{"compound": "Sc4Pd2AuGa", "space_group": "R-3m, no. 166", "method": "DFT (r2SCAN)", "shear modulus μ [GPa]": 37.9, "elastic modulus (E) [GPa]": 102, "transverse contraction ratio": 0.34, "ρ_calc [g/cm3]": 7.38, "K [GPa]": 109, "AU": 0.47}
{"compound": "LiSrBrCl2", "space_group": "P2_1/m, no. 11", "method": "r²SCAN+rVV10", "electron effective mass m* [mₑ]": 0.42}
{"compound": "SrHOBr", "space_group": "P63mc", "system": "Cl substituting for O, 1 in 8", "method": "DFT (r2SCAN)", "cell spin magnetic moment [Bohr magnetons]": 1}
{"compound": "LaSiAsP2", "space_group": "Pna21", "method": "hybrid DFT (HSE06)", "theoretical lowest direct bandgap [eV]": 0.85}
{"compound": "ordered SnS0.75Se0.25", "space_group": "Pmmm, no. 47", "method": "MS-PBEl", "cell volume per atom [Å^3/atom]": 25}
{"compound": "Pd9InSb2", "space_group": "P4/mmm, no. 123", "method": "DFT (r2SCAN)", "CIELAB lightness L*": 85, "colour parameter a*": 0.00, "colour coordinate b*": 1, "chroma C*": 1}
{"compound": "Lu2TiO5", "space_group": "C2/c, no. 15", "method": "DFT (r2SCAN)", "principal EFG component Vzz at the Lu site [×10²¹ V/m²]": -13.7, "Lu quadrupolar asymmetry parameter ηQ": 0.96, "Lu quadrupolar coupling constant CQ (absolute value) [MHz]": 1155, "highest zero-field quadrupole resonance frequency of the Lu nuclei [MHz]": 223, "principal EFG component Vzz at the Ti site [×10²¹ V/m²]": 5.00, "Ti quadrupolar asymmetry parameter ηQ": 0.33}
{"compound": "CrFeSb", "space_group": "F-43m", "method": "r²SCAN + spin-orbit coupling", "spin contribution to the magnetization [T]": 0.23}
{"compound": "Mg2Sn2AsP3", "space_group": "C2, no. 5", "system": "calculated at 600 K", "method": "r²SCAN+rVV10", "50% thermal conductivity accumulation frequency [cm^-1]": 41, "90% thermal conductivity accumulation frequency [cm^-1]": 95}
{"compound": "copper diphosphide", "space_group": "P2_1/c, no. 14", "method": "DFT (r2SCAN)", "minimum interatomic distance [Å]": 2.191}
{"compound": "SrAu8Bi3", "space_group": "P3m1, no. 156", "method": "DFT (r2SCAN)", "worst-axis ρ0λ [×10⁻¹⁶ Ω m²]": 48.2}
{"compound": "Zn2SnSiAs4", "space_group": "I-4, no. 82", "system": "silicon vacancy defect, at the allowed chemical potentials that minimize its formation energy", "method": "r²SCAN with HSE06 band edges", "E_form (EF at midgap) [eV]": 1.48}
{"compound": "GaCr2V2S8", "space_group": "Imm2", "method": "DFT (r2SCAN)", "E_above_hull [meV atom⁻¹]": 13, "E_coh per atom [eV per atom]": 4.34, "ρ_calc [g/cm3]": 3.69}
{"compound": "VScO3", "space_group": "P63/mmc", "method": "MACE-MPA-0 (machine-learned potential)", "G_VRH [GPa]": 42.49, "polycrystalline Young's modulus (Hill) [GPa]": 116.8, "elastic stiffness c11 [GPa]": 221.5, "elastic stiffness c12 [GPa]": 180.1, "elastic stiffness c13 [GPa]": 89.84, "elastic stiffness c33 [GPa]": 246.6}
{"compound": "Pd3S8", "space_group": "R-3", "method": "DFT (r2SCAN)", "resistivity ρa at room temperature [micro-ohm cm]": 41, "resistivity parallel to c at room temperature [micro-ohm cm]": 44}
{"compound": "chalcopyrite CuBSe2", "space_group": "I-42d", "system": "-3% biaxial strain in the (100) plane", "method": "HISS+SOC", "theoretical minimum vertical band gap [eV]": 2.466, "ΔE vs. the undeformed cell [meV atom⁻¹]": 15.87, "avg. in-plane stress (+ = tension) [GPa]": -5.165}
{"compound": "Ag2ZnSnS4", "space_group": "I-4", "system": "Ag vacancy, site 2c at 0 0.5 0.25", "method": "DD-RSH-CAM", "remark": "further charges may be stable", "(+/−) thermodynamic transition level above the valence band edge [eV]": 0.40, "(+/−) thermodynamic transition level below the conduction band edge [eV]": 1.73}
{"compound": "Pd2Ge", "space_group": "P4/nmm, no. 129", "method": "HISS", "cell volume per atom [Å^3/atom]": 15}
{"compound": "Hf4PdZn3", "space_group": "P4/mmm", "method": "DFT (r2SCAN)", "reflectance at 450 nm [%]": 51, "reflectance at 550 nm [%]": 56, "reflectance at 633 nm [%]": 58, "reflectance at 650 nm [%]": 58}
{"compound": "La2Pt4Zn5", "space_group": "Fmmm, no. 69", "method": "DFT (r2SCAN)", "energy width ΔE of the hyperbolic window [eV]": 0.00, "mean imaginary part of the interband dielectric function from 800 to 2500 nm": 41}
{"compound": "hP12-tungsten diboride", "experiment": "bulk modulus = 349 GPa (powder, ultrasonic)", "method": "BEEF-vdW", "bulk modulus K [GPa]": 322}
{"compound": "palladium selenate", "space_group": "C2/c, no. 15", "system": "calculated at 600 K", "method": "DFT (r2SCAN)", "grain-interior phonon thermal conductivity parallel to a at 100 nm grain size [W m⁻¹ K⁻¹]": 2.5, "κL ∥ b (within one 100 nm grain) [W m⁻¹ K⁻¹]": 0.87, "phonon thermal conductivity in the c direction inside one 100 nm grain [W m⁻¹ K⁻¹]": 2.4}
{"compound": "Ba3CaSb2O9", "space_group": "P-3m1, no. 164", "method": "DFT (r2SCAN)", "bulk modulus K [GPa]": 127}
{"compound": "α-strontium phosphate", "space_group": "R-3m, no. 166", "method": "DFT (r2SCAN)", "εs": 16}